C4H12N2O10Se2V2 [P21/c, No. 14]; r²SCAN+rVV10; mean Bader basin volume V_Bader of N 10.1 Å^3; mean Bader basin volume V_Bader of H 4.6 Å^3; mean Bader basin volume V_Bader of V 6.6 Å^3; mean Bader basin volume V_Bader of C 7.8 Å^3; mean Bader basin volume V_Bader of O 14.5 Å^3; mean Bader basin volume V_Bader of Se 13.6 Å^3
ScAlCO [P63mc, No. 186]; DFT (PBEsol); E_f -1.8 eV per atom
RhPdPtSn [Pmmm, No. 47]; r2SCAN meta-GGA; electric field gradient Vzz at Rh -5.40 ×10²¹ V/m²; electric field gradient Vzz at Pd -4.84 ×10²¹ V/m²; palladium electric field gradient (EFG) asymmetry parameter 0.15; magnitude of the Pd quadrupole coupling constant 77.3 MHz; highest-frequency Pd NQR line 23.1 MHz
SrNiRhSn2 [P4/nmm, No. 129]; r2SCAN meta-GGA; n(Sn 5p) per atom summed over filled states 3.0; Sn 5p-band center vs. EF (occupied states) -2.89 eV
K4Sr(CN2)3 [Im-3m, No. 229]; r2SCAN meta-GGA; convex hull distance ΔE_hull 5 meV atom⁻¹; cohesion energy 4.76 eV per atom; density 2.57 g/cm^3
YRu2P2 [I4/mmm, No. 139], [100], [001] shear strain component = +2.25%; DFT (PBEsol); lowest ω_opt(Γ) (< 0 if imaginary) 115.1 cm^-1
Ti3SiN2 [P63/mmc, No. 194]; r2SCAN meta-GGA; density 4.89 g/cm^3; decomposition energy (negative if stable) 42 meV atom⁻¹; cohesion energy 6.23 eV per atom; DOS at the Fermi level 0.39 per eV per atom
gamma-molybdenum monocarbide; r2SCAN meta-GGA; Mo-projected mean phonon frequency 278 cm^-1; C-projected mean phonon frequency 595 cm^-1
Ba5Ta4O15 [P-3m1]; GW (G₀W₀@HSE06); computed maximum bandgap in the neighbourhood of the Fermi energy 5.112 eV; computed gap between the highest occupied and lowest unoccupied levels 5.112 eV [observed: band gap 3.98 eV (powder, UV-vis diffuse reflectance)]
ordered CdSe0.25S0.75 [Pmn21, No. 31]; r²SCAN+rVV10; shear modulus of elasticity 15.3 GPa; E-modulus 42.4 GPa; Poisson ratio 0.38; density 5.02 g/cm^3; K 60.5 GPa; universal anisotropy index A^U 0.21
Mg2Zn5FeSe4Te4 [P3m1, No. 156], intermediate pair; DFT (PBEsol); M_tot per cell 8 μB; largest single-site spin moment (m_max) 3.244 μB
Ni(111) contact to 1L-Sb2Te3; r²SCAN+rVV10; Wad (unrelaxed) 1.564 J/m²; interfacial separation d_int 2.136 angstrom; contact work function 4.973 eV; change in vacuum level upon adsorption of the 2D material -0.543 eV
K2GeSe4 [P21/c, No. 14]; r²SCAN+rVV10; density 3.73 g/cm^3; decomposition energy (negative if stable) -19 meV atom⁻¹; cohesion energy 3.27 eV per atom [observed: K2GeSe4 (monoclinic): density 3.65 g/cm³ (X-ray density)]
PtIn2Bi2Se2 [C2/m, No. 12]; r²SCAN+rVV10; elastic stiffness constant C46 -5.6 GPa
BaCo(SO4)2 [P-1]; r²SCAN+U (remark: without LO-TO splitting); top zone-centre optical mode 1220 cm^-1
Ba2Pd4BiSb3 [P-4m2, No. 115]; r²SCAN+rVV10; bare conduction-electron plasma energy Ep 3.72 eV; lowest bare plasma energy over all polarisations 1.71 eV; lowest-energy plasmon 11.93 eV; plasmonic quality factor −ε1/ε2 at 633 nm 0.76; solar-weighted absorptance of an optically thick sample 42 %; luminous transmittance T_lum for a 10 nm thin film 57 %
Ag4Zn3Ga [P4/mmm, No. 123]; r2SCAN meta-GGA; bulk resistivity times mean free path along the axis where the product is largest 11.9 ×10⁻¹⁶ Ω m²
a-Fe54Co24B22; r2SCAN meta-GGA (remark: a learned potential made the glass); density 7.595 g/cm^3; average coordination number 12.18; mean nearest-neighbour bond distance 2.445 angstrom; E_form -0.010 eV per atom
I4/mmm Dy2O2Te(101) on R-3m RbLuO2(0001); r²SCAN+rVV10; work of separation (WoS) 0.249 J/m²; minimum atom–atom distance between film and substrate 3.12 angstrom; interfacial dipole 0.439 eV
C10H5ClO3 [P-1, No. 2], at 2 GPa; r²SCAN+D3(BJ)-ATM (remark: doubtful); orientationally averaged effective hole mass (harmonic average) 7.439 m_0
MgPd7Si2 [I4/mmm, No. 139]; r2SCAN meta-GGA; real part of the relative permittivity at 633 nm -7.3; imaginary permittivity ε″ at 633 nm 22
C10H12N4OS [P-1, No. 2]; r²SCAN+rVV10; bulk modulus K 15 GPa
SrCo2Sb2 [I4/mmm]; PET-OMat-S (machine-learned potential); bulk modulus K 64 GPa
zinc-blende Si0.5Ge0.5, Sb at the Si position paired with P at the Ge position, ordered mixed crystal; r2SCAN meta-GGA (remark: P_Ge–Sb_Si(+2) can rearrange into a lower defect); minimum computed energy of the pair at 4.6 Å relative to the pair at its shortest separation (total charge +2) -0.26 eV
W3Ge [P4/mmm, No. 123]; r2SCAN meta-GGA; average volume per atom 16 Å³/atom
Ta4Rh3Au [I4/mmm, No. 139]; RPA@r²SCAN; excess enthalpy over a mechanical mixture of P4/mmm TaRh and P4/mmm TaAu 0.439 meV atom⁻¹
beta-lead(II) fluoride; r2SCAN meta-GGA; ωTO(Γ) 105 cm^-1 [observed: zone-centre TO phonon 102 cm⁻¹ (fluorite, 298 K)]
Cu2HgSiTe2Se2 [C2, No. 5], N at the Te position, growth conditions most conducive to defect formation; r²SCAN+rVV10 with HSE06 band edges; charge-state 0 formation energy (EF at the VB maximum) 3.53 eV; charge-state -1 formation energy (EF at the VB maximum) 3.56 eV
Ta2Ni(110)/cubic CdSe(110) interface; r²SCAN+rVV10 (remark: this method failed a lab check: work of separation); work of separation (WoS) 2.50 J/m²
Sc6Ni2Ge [Immm]; r2SCAN meta-GGA; n(Sc 3d) per atom summed over filled states 1.9; Sc 3d-band center vs. EF (occupied states) -1.58 eV; n(Ni 3d) per atom summed over filled states 8.8; Ni 3d-band center vs. EF (occupied states) -2.43 eV; n(Ge 4s) per atom summed over filled states 1.5; Ge 4s-band center vs. EF (occupied states) -8.93 eV
LaIr2As2 [P4/nmm, No. 129]; DFT (PBEsol); density 12.23 g/cm^3; decomposition energy (negative if stable) -49 meV atom⁻¹; DOS at the Fermi level 0.53 per eV per atom
NbTe2(20-1)/TaN(11-20) [P-6m2] interface; r²SCAN+rVV10; work of separation (WoS) 1.56 J/m²; minimum atom–atom distance between film and substrate 2.74 angstrom; contact potential difference Φ(film) − Φ(substrate) 0.28 eV